First-principles data

Calculations on Hf3SnO8 (Immm) with PET-OMAD-S (machine-learned potential) yield a volume per atom of 12.3 Å³ per atom.
With PBEsol, we obtain for alpha-sodium cobalt oxide a lowest q = 0 optical phonon frequency ν_opt (minus sign if imaginary) of 197.8 1/cm, a κl,avg (300 K) of 35.12 W/m-K, a lattice contribution to the thermal conductivity normal to the c axis at 300 K of 46.18 W/m-K, a c-axis phonon thermal conductivity κph at T = 300 K of 13.02 W/m-K and a mean κ_lat of the monoisotopic crystal at T = 300 K of 35.15 W/m-K. In the lab, it shows a thermal conductivity of 37 W/(m K) (in the basal plane, 300 K).
With r2SCAN+rVV10, we obtain for HoBi (holmium bismuthide) (Fm3̄m) a density ρ of 10.19 g/cm^3, a decomposition energy (negative if stable) of -274 meV/atom and an electronic DOS g(EF) of 0.12 per eV per atom.
With PBEsol, we obtain for CaZn5 (P6/mmm) a (ρλ)_c of 10.65 10⁻¹⁶ Ω m².
With r2SCAN+rVV10, we obtain for Ca₂AuN (Cmcm) a formation enthalpy of -0.93 eV atom⁻¹.
Calculations on Cs3CrO4 (Pnma) with r2SCAN+U yield a calculated smallest direct gap of 0.59 eV.
With MACE-MPA-0 (machine-learned potential), we obtain for TiVSi₂ (P4/mmm) (remark: without LO-TO splitting) a maximum zone-center phonon frequency (no LO-TO splitting) of 380 1/cm.
Calculations on Cs2SbBr4 (I4/mmm) with r2SCAN+rVV10, from the optical spectrum yield a ħω_p (Drude) of 3.41 eV.
With MACE-MPA-0 (machine-learned potential), we obtain for TiTaCN (P4/mmm) a lowest q = 0 optical phonon frequency ν_opt (minus sign if imaginary) of 142.3 1/cm.
Calculations on ordered SnS₀.₅Se₀.₅ (Pmn2₁) with MACE-MPA-0 (machine-learned potential) yield a volume per atom of 27.4 Å³ per atom.
With r2SCAN, we obtain for LuOBr (lutetium oxybromide) (P4/nmm) a calculated smallest direct gap of 4.92 eV.
Calculations on NbTaMo2 (Fm-3m) with PBE yield a volume per atom of 16.8 Å³ per atom.